DFT results

| Compound | Space group | Case | Method | Remark | Result | expt. |
|---|---|---|---|---|---|---|
| Au4Sn5 intermetallic | R3m | - | PBEsol | - | ΔHf -0.16 eV atom⁻¹ | - |
| cesium thallium tin telluride (CsTlSn2Te6) | P3_1 | - | HSE06 | - | calculated lowest direct bandgap 1.50 eV | - |
| cesium manganese bromide (Cs4Mn3Br12) | Cmmm | - | r2SCAN+U | - | calculated density 4.33 g/cm3; formation energy ΔEcp relative to the most competing phases 35 meV per atom | - |
| platinum tin germanide (Pt5SnGe) | P4/mmm | - | r2SCAN | - | mean atomic volume 16.4 A^3/atom | - |
| rubidium platinum carbide (Rb2PtC2) | P-3m1 | - | WC | - | lowest zone-center optical phonon frequency (negative if imaginary) 41.45 cm-1 | - |
| BN | P-6m2 | - | LDA | - | mean atomic volume 8.4 A^3/atom | BN (F-43m): volume 5.91 Å³/atom (diffraction) |
| TiTaRu2 intermetallic | P4/mmm | - | SevenNet-l3i5 (machine-learned potential) | - | incompressibility 258 GPa | - |
| CaPb2Sn intermetallic | P4/mmm | - | r2SCAN, for the best-conducting or the mean polarisation | - | energy of the first plasmon for the polarisation of highest conductivity or averaged over polarisations 12.85 eV | - |
| ScCoSi2 | Cmcm | - | r2SCAN | - | calculated density 4.85 g/cm3; formation energy ΔEcp relative to the most competing phases 19 meV per atom; cohesive energy of the solid 5.21 eV atom⁻¹; D(EF) 0.24 per eV per atom | - |
| ordered Cd0.6Zn0.4Cl2 | R-3m | - | r2SCAN+rVV10 | - | energy cost of exfoliation per unit area (ΔE_exf) 10.3 meV Å⁻² | - |
| TaW3 | Pm-3m | - | PET-OMAD-S (machine-learned potential) | - | lowest zone-center optical phonon frequency (negative if imaginary) 88.66 cm-1 | - |
| TiNbCu2 | P2/m | (001) surface, 8.8 Å film | PW91 | doubtful: it includes the strain energy of another functional's geometry | surface energy σ 1.93 J/m² | - |